Simulation summary

When NdCo2B2 (I4/mmm) is calculated with r²SCAN, the bare intraband plasma frequency ħω_p is 4.10 eV, the lowest of the three principal unscreened plasma energies is 3.78 eV, the ħω of the lowest plasmon is 14.15 eV, the solar-weighted absorptance of an optically thick sample is 47 %, the visible transmittance T$_{vis}$ at a film thickness of 10 nm is 29 % and the hyperbolic spectral bandwidth Δ(ħω) is 0.00 eV.
We ran r2SCAN+rVV10 on CsBeUS$_4$ (P2$_1$/m) and found that its m$_h$* (∥ b) is 0.29 m₀ and its effective mass of holes in the a direction is 0.65 m₀.
We ran HSE on Ca$_2$N$_2$I (C2/c) and found that its computed smallest valence-to-conduction band separation at the same k-point is 1.20 eV and its computed SOC-corrected band gap is 1.03 eV.
We ran r²SCAN on Mg$_2$Pd$_3$Sn$_2$ (R3m) and found that its intraband plasma frequency is 5.77 eV, its √⟨v_F²⟩ is 7.76 ×10⁵ m/s, its λ × ρ$_0$ is 12.5 ×10⁻¹⁶ Ω m², its lowest Drude plasma frequency is 5.13 eV, its largest principal plasma frequency is 6.07 eV and its ρ × λ (best axis) is 11.7 ×10⁻¹⁶ Ω m².
We ran r²SCAN on Sn substituting for Se in GeSe2 (I-42d) (1 in 32) and found that its computed largest eigenvalue gap in the neighborhood of the Fermi level is 1.426 eV and its computed gap between the highest occupied and lowest unoccupied levels is 1.426 eV. When undoped GeSe2 (P21/c) is measured, the band gap is 2.74 eV (at an unstated temperature).
When Ba$_4$La$_2$Cu$_2$O$_9$ (P$\bar{4}$n2) is calculated with r2SCAN+U, the ΔH$_f$ is -2.70 eV atom⁻¹.
We ran r2SCAN+rVV10 on C$_9$H$_6$Cu$_3$O$_9$ (P2$_1$/m) and found that its Cu 3d orbital occupancy per atom is 9.2, its occupied Cu 3d band center relative to the valence band maximum is -2.06 eV, its H 1s orbital occupancy per atom is 0.5, its occupied H 1s band center relative to the valence band maximum is -6.25 eV, its C 2p orbital occupancy per atom is 2.5 and its occupied C 2p band center relative to the valence band maximum is -5.52 eV.
We ran r²SCAN on Zr$_5$Sb$_3$ (P6$_3$/mcm) and found that its atomic volume is 22.6 Å3/atom.
When BiCuW$_2$O$_8$ (101) (P$\bar{1}$) (O-terminated, with O and O beneath) is calculated with r²SCAN, the E − E$_{VBM}$ of occupied surface states is 0.18 eV and the isotropic part of the surface stress tensor (positive for tension) is 1.6 N/m.
We ran r²SCAN on Ba$_2$CaPt$_7$B$_2$ (R$\bar{3}$m) and found that its electric field gradient (EFG) V$_{zz}$ at barium nuclei is -2.95 ×10²¹ V/m², its asymmetry parameter η of the Ba EFG tensor is 0.00, its magnitude of C$_Q$(Ba) is 16.8 MHz, its highest-frequency Ba NQR line is 8.40 MHz, its electric field gradient (EFG) V$_{zz}$ at calcium nuclei is 3.80 ×10²¹ V/m² and its asymmetry parameter η of the Ca EFG tensor is 0.00.
We ran r2SCAN with HSE06 band edges on a Sm atom occupying a Ga lattice site in Ga$_3$O$_3$(PO$_4$) (R3m) (remark: further charges may be stable) and found that its ZPL (e⁻ capture at q = +1) is 3.96 eV, its d$_{FC}$ (electron capture, initial charge state +1) is 1.79 eV, its mean phonon energy of the q → q − 1 electron-capture transition with q = +1 is 75 meV, its classical electron capture barrier for charge state +1 is 0.66 eV, its PL band maximum ħω_max for radiative capture of a CBM electron in charge state +1 is 2.17 eV and its 300 K emission peak width (FWHM) for capture of a CBM electron by the +1 charge state is 0.91 eV.
When interstitial H in SbSe2 (C2/m) (in the growth that favours it most) is calculated with r2SCAN+rVV10 with HSE06 band edges, the defect formation enthalpy with the Fermi energy at midgap is 1.15 eV.
When La$_2$Ag$_3$Ga$_4$Al (P$\bar{4}$m2) is calculated with r²SCAN, the spectral reflectance R(λ) at 450 nm is 52 %, the spectral reflectance R(λ) at 550 nm is 52 %, the spectral reflectance R(λ) at 633 nm is 58 % and the spectral reflectance R(λ) at 650 nm is 59 %.
We ran DFT-LDA on aluminum telluride (R$\bar{3}$m) and found that its atomic volume is 26.1 Å3/atom.
When electrons in La2SnO5 (Pnma) is calculated with r2SCAN + SOC, the maximum power factor per unit relaxation time (PF/τ) at 300 K is 2.9 ×10¹⁰ W/(m K² s), the maximum power factor per unit relaxation time (PF/τ) at 600 K is 7.4 ×10¹⁰ W/(m K² s) and the maximum power factor per unit relaxation time (PF/τ) at 900 K is 12 ×10¹⁰ W/(m K² s).
When TiNi$_3$ (P2$_1$/m) is calculated with r²SCAN, the electronic DOS in a window of about ±0.4 eV centered on the Fermi energy is 0.846 states/eV per atom and the relative energy E$_{rel}$ (reference: I4/mmm structure) is 0.68 meV atom⁻¹.
When Y$_6$GaP$_2$Se$_3$ (C2/m) is calculated with r²SCAN, the phosphorus 3p band centre (filled states only, Fermi level at zero) is -3.23 eV, the Se 4p orbital occupancy per atom is 4.7 and the selenium 4p band centre (filled states only, Fermi level at zero) is -4.56 eV.
We ran MACE-MPA-0+D3(BJ) (machine-learned potential) on tetragonal copper(I) tetraiodomercurate(II) (under uniaxial strain of +3% in the [001] direction) and found that its lowest optical-branch frequency at the BZ center (negative for an imaginary mode) is 31.55 1/cm.
When HgZn3S4 (P-43m) is calculated with r²SCAN, the wavenumber of the highest-lying longitudinal polar phonon is 322 1/cm.
We ran r²SCAN on the (100) surface of PdSi64 (P-43m) (remark: may be polar) and found that its surface energy per unit area is 1.53 J/m2.
We ran r²SCAN on Ca2Ag4F9 (C2/c) and found that its intraband plasma frequency is 0.50 eV, its √⟨v_F²⟩ is 0.59 ×10⁵ m/s, its λ × ρ$_0$ is 125 ×10⁻¹⁶ Ω m², its lowest Drude plasma frequency is 0.30 eV, its largest principal plasma frequency is 0.68 eV and its ρ × λ (best axis) is 69.6 ×10⁻¹⁶ Ω m².
We ran r²SCAN on ZrCuGeAs (P4/nmm) and found that its bare intraband plasma frequency ħω_p is 4.90 eV, its lowest of the three principal unscreened plasma energies is 3.32 eV, its ħω of the lowest plasmon is 17.85 eV, its plasmonic figure of merit −ε′/ε″ at 633 nm is 0.03, its solar-weighted absorptance of an optically thick sample is 39 % and its visible transmittance T$_{vis}$ at a film thickness of 10 nm is 20 %.
We ran r²SCAN on NbGe (Cmcm) and found that its product of resistivity and electron mean free path along the least favourable axis is 46.9 ×10⁻¹⁶ Ω m².
When Ba$_2$Cu$_2$CoO$_2$S$_2$ (I4/mmm) (at p = 9 GPa) is calculated with GGA-PBEsol, the electronic DOS in a window of about ±0.2 eV centered on the Fermi energy is 0.333 states/eV per atom, the spin polarization ratio near the Fermi energy is -52.75 % and the largest on-site spin moment is 1.489 Bohr magnetons. Experimentally, Ba2Cu2CoO2S2 (I4/mmm) at ambient pressure has an ordered moment of 4.45 μB (for Co, powder neutron diffraction).
When HfNbSi (P4/nmm) is calculated with r²SCAN, the atomic volume is 17.7 Å3/atom.
When Fe$_2$Pd$_3$CuAl$_6$ (110) (P4/mmm) is calculated with r²SCAN, the work function Φ is 4.78 eV.
When LaCu$_{13}$ (100) (Fm$\bar{3}$c) (terminated by a half layer of La, with 2 Cu beneath) is calculated with r²SCAN, the isotropic part of the surface stress tensor (positive for tension) is 0.9 N/m.
When amorphous 45SnO$_2$-23ZnO-21GeO$_2$-11SiO$_2$ (mol%) is calculated with r2SCAN+rVV10 (remark: a learned potential made the glass), the clamped-ion relative permittivity is 3.62 and the ε$_{static}$ is 11.8.
We ran r2SCAN+rVV10 on Tl$_2$Ca$_3$Br$_8$ (C2/m) and found that its Tl 6s orbital occupancy per atom is 2.0, its occupied Tl 6s band center relative to the valence band maximum is -3.12 eV, its Tl 6p orbital occupancy per atom is 0.7, its Br 4p orbital occupancy per atom is 5.7 and its occupied Br 4p band center relative to the valence band maximum is -1.51 eV.
When La3CrWO6S3 (P63/m) (at 300 K) is calculated with r²SCAN, the wavenumber below which vibrational modes carry 50% of the heat current is 53 1/cm and the wavenumber below which vibrational modes carry 90% of the heat current is 218 1/cm.
We ran r²SCAN on titanium(IV) carbonate (P2$_1$/c) (remark: without LO-TO splitting) and found that its highest-frequency Γ mode without LO–TO splitting is 1597 1/cm.
We ran r2SCAN+rVV10 on the Mo$_x$W$_{1-x}$Se$_2$ (x = 0.5)/MoSSe vdW heterojunction and found that its interface binding energy is 17.51 meV Å⁻², its interlayer distance is 3.541 Å and its interface dipole potential step is 0.013 eV.